Computed values

[PBEsol] ordered Al0.5In0.5S in R-3m, #166: lowest ω_opt(Γ) (< 0 if imaginary) = 33.05 cm-1
[r2SCAN] Sr2IrZn3 in Fmmm: CIE L* = 75, CIELAB a* (+ red, − green) = -2, b* value = -4, C* = 5
[r2SCAN] antiperovskite Ca3BiN: electron Fröhlich parameter α_e = 0.619, conduction-band polaron binding energy = 23 meV, conduction-band polaron mass = 0.28 m0, Fröhlich electron-phonon coupling parameter for holes = 0.575, polaron binding energy for holes = 22 meV, polaron mass for holes = 0.28 m0
[r2SCAN] Pd4B in C2/c, #15: bulk modulus B = 170 GPa
[r²SCAN+U] huebnerite manganese tungsten oxide: 3d orbital population per Mn atom (occupied states) = 5.1, Mn 3d-band center vs. VBM (occupied states) = -2.17 eV, 5d orbital population per W atom (occupied states) = 3.0, W 5d-band center vs. VBM (occupied states) = -5.27 eV, 2p orbital population per O atom (occupied states) = 4.9, O 2p-band center vs. VBM (occupied states) = -3.79 eV
[r²SCAN+U] Fr2NaCeF6 in Fm-3m, #225: energy above the ground-state hull = 0.0 meV/atom, mass density = 5.96 g/cm³
[HSE06, on the structure from r²SCAN] Hg3GeO4 in P1: ion-clamped dielectric constant from the HSE06 hybrid functional = 4.47
[r²SCAN+rVV10] tetragonal BaS3(001) covered by orthorhombic GeAsSe(001): work of interfacial separation = 0.19 J m-2, shortest distance across the interface = 3.36 Å, interfacial dipole energy = 0.01 eV
[r2SCAN] TiPtAuAl in F-43m, #216: DOS at the Fermi level (SOC included) = 0.60 per eV per atom
[PBEsol] Zn6SeSTe4 in I222, #23, (010)-plane biaxial strain: -2.4%: lowest ω_opt(Γ) (< 0 if imaginary) = 40.43 cm-1
[r²SCAN+rVV10] Cs2RbAg3Bi2 in R-3m, #166: effective mass of conduction electrons within the a–b plane = 0.28 m0, electron m* (∥ c) = 1.3 m0
[r²SCAN+rVV10] I4/m Ti4O5(101) on Cmc21 K2Se3(110): shortest distance across the interface = 2.41 Å, interfacial dipole energy = -0.84 eV
[HSE06] La-123 (LaBCO): theoretical band gap E_g = 0.0 eV
[r2SCAN] strontium hafnium oxide (SrHfO3) in R-3, #148, evaluated at temperature T = 300 K: lattice thermal conductivity along the a axis = 8.7 W/mK, κ_L along b = 8.7 W/mK, κ_L,c = 5.7 W/mK [experimental value: SrHfO3 (Pnma): thermal conductivity 5.125 W/(m K) (polycrystal, 300 K)]
[r²SCAN+U] CeFeF6 in Fm-3m, #225: electron density-of-states effective mass = 19 m0, effective density of states for electrons at T = 300 K = 2e+21 cm^-3, separation between the lowest conduction band and the next one of the same spin = 0.00 eV, ΔE from CBM to opposite-spin CBM = 1.88 eV, valence-band density-of-states effective mass = 38 m0, effective density of states for holes at T = 300 K = 5.9e+21 cm^-3
[r²SCAN+rVV10] phe-beryllium phosphorus nitride (3-1-21): surface energy γ = 2.6 J m-2
[r2SCAN] NiSiTe in Pca21, at 600 K: percentage ratio of third-order to harmonic forces under classical thermal sampling = 23, percent of heat-carrying phonon scattering due to four-phonon processes = 6, percentage of lattice thermal conductivity from wave-like tunnelling = 3
[r²SCAN+U] Cs2Rb4ZnFeO5 in Cm, #8: largest sphere-integrated spin magnetisation = 3.23 μB
[r²SCAN+rVV10] C2H2N4O12 in P21/c: mean atomic volume = 11 Å³ per atom [experimental value: volume 11.43 Å³/atom (173 K, diffraction)]
[r²SCAN+U] GdTi0.625Al0.375O3 in Pnma, #62, random solid solution: mixing enthalpy = 16.4 meV/atom, ΔH_mix/[x(1 − x)] = 0.350 eV per shared site, net spin magnetic moment per atom = 1.28 μB per atom, mass density = 7.18 g/cm³, volume expansion relative to Vegard's rule = 0.6 %
[r²SCAN+SOC] NaEr(PO4)F in C2/m, #12, free carriers (electrons): S (300 K, doping 1e+18 cm⁻³) = -404 μV K⁻¹, S (300 K, doping 1e+19 cm⁻³) = -213 μV K⁻¹, S (300 K, doping 1e+20 cm⁻³) = -68 μV K⁻¹
[r2SCAN] RaSrYNbO6 in C2/c, #15: energy above the ground-state hull = 29 meV/atom, cohesive energy per atom = 6.42 eV atom⁻¹, mass density = 6.58 g/cm³, formation enthalpy with spin-orbit coupling = -3.331 eV atom⁻¹
[r2SCAN] CaGd4O7 in C2/m, #12 (remark: the magnetic order is undecided): largest local moment = 6.85 μB, spontaneous magnetization = 0.45 T, energy gain of the FM state over the most stable alternative spin configuration = -4 meV per magnetic atom
[r2SCAN] C5H4MgN2O5 in P21, #4: powder SHG coefficient = 1.25 pm/V, largest second-harmonic generation d coefficient for all-parallel polarisations = 2.02 pm/V, Miller's delta = 0.253 pm/V